[r²SCAN] Lu2 N1 S1 (P6₃/mmc, hexagonal): formation energy = -2.05 eV per atom
[PBEsol+D3(BJ)] Au1 Cu1 Ge2 La1 (I4̄m2, tetragonal): volume = 18.4 Å³ per atom
[GFN1-xTB (tight binding)] Ti7Te (Fm-3m): volume = 18.2 Å³ per atom
[r²SCAN] Ba2 In1 Sn1 (P2₁/m, monoclinic), (100) surface plane, top layer In, then Ba: surface energy = 0.59 J/m²
[r2SCAN+U+rVV10] Br8 Fe2 Rb1 Tl1 (P1̄, triclinic): calculated band gap = 2.17 eV
[HSE] In2MoO6 (P42/mnm), interstitial H (remark: further charges may be stable): transition level above valence band (+1/0) = 2.23 eV, transition level below conduction band (+1/0) = 0.09 eV
[r2SCAN with HSE06 band edges] Al1 B1 Cu2 S4 (I4̄, tetragonal), nickel-on-copper substitution (Ni_Cu), Wyck. 2c, x/a = 0, y/b = 0.5, z/c = 0.25: zero phonon line (hole capture at charge -1) = 2.18 eV, relaxation energy (hole capture at charge -1) = 0.16 eV, mean phonon energy (hole capture at charge -1) = 45 meV, lower bound on the Huang Rhys factor (hole capture at charge -1) = 3.6, classical barrier to nonradiative capture (hole capture at charge -1) = 6.21 eV, emission peak if radiative (hole capture at charge -1) = 2.02 eV
[r²SCAN] RbCON₄H (P1̄, triclinic), (001) surface plane, top layer O, then C, from the bulk band edges: surface ionization energy = 5.55 eV
[r2SCAN+rVV10] Sr5AlI5 (C2/m): formation energy = -1.37 eV per atom
[r²SCAN] La1 O6 Y3 (Ia3̄, cubic): gap slope with pressure = 28.3 meV/GPa, calculated gap slope with log volume = -4.04 eV, calculated least direct gap slope with log volume = -4.25 eV, hydrostatic bulk modulus = 143 GPa
[HSE] Ag3Hg2In3Te2Se6 (P1): volume = 30.0 Å³ per atom
[r2SCAN+D4] zirconium tritelluride (Cmcm, orthorhombic): net magnetic moment = 0.00 μB per atom
[r²SCAN] amorphous SiYSrLaON (20.9 at.% Si, 9.4 at.% Y, 6.7 at.% Sr, 2.4 at.% La, 49.7 at.% O and 10.9 at.% N) (remark: a learned potential made the glass): static dielectric constant = 11.703
[r²SCAN] Pd1 Pt1 Sc1 Sn1 (F4̄3m, cubic): mean Bader basin volume (Sc) = 10.2 Å³, mean Bader basin volume (Pd) = 19.0 Å³, mean Bader basin volume (Pt) = 23.1 Å³, mean Bader basin volume (Sn) = 17.9 Å³
[r²SCAN] Cu5 Sc1 Zn7 (Imm2, orthorhombic): absorption of a small sphere in water (400 to 700 nm) = 21 μm²/μm³, absorption of a small sphere in water (700 to 1350 nm) = 2.7 μm²/μm³
[r²SCAN] ScZr2Pt9 (P4/mmm): formation energy = -1.13 eV per atom
[r2SCAN+rVV10] Ac1 K1 Sr2 Te4 (P2/m, monoclinic): distance to the next valence band = 0.00 eV
[r2SCAN+rVV10] Ba2 Bi1 Ca2 O1 P1 (I4mm, tetragonal), T = 600 K: median free path (heat carriers) = 17 nm, median speed (heat carriers) = 2.2 km/s, median lifetime (heat carriers) = 8.3 ps
[GGA-PBEsol] Fe1 Ni1 Pd1 Pt1 (I4̄m2, tetragonal): volume = 13.0 Å³ per atom
[r2SCAN+rVV10] Ho1 S6 Sb2 Tl3 (C2/m, monoclinic): volume = 25.5 Å³ per atom
[r2SCAN+D4] Eu1 Ge3 Ir1 (I4mm, tetragonal): bulk modulus = 105 GPa [lab value: bulk modulus = 100 GPa (powder, 295 K, synchrotron XRD to 38 GPa in neon)]
[r²SCAN] TaNiPt2 (I4/mmm): shear modulus = 120 GPa, Young's modulus = 314 GPa
[r2SCAN+SOC] MoSeS (P-3m1) (remark: The undoped crystal's own electrons and holes change the coefficient by 10 μV/K or more up to 10¹⁹ per cm³ at 900 K, and the second set's often at heavier doping and lower temperature too. Those values hang on the gap, and on giving electrons and holes the same relaxation time. r2SCAN usually makes a gap too narrow. HSE06 gives these bands a gap of 1.29 eV): undoped Seebeck coefficient with scattering by density of states (600 K) = 536 μV/K, undoped Seebeck coefficient with scattering by density of states (900 K) = 421 μV/K
[r²SCAN] Br1 Cu6 I1 O8 (Fm3̄m, cubic): formation energy = -0.63 eV per atom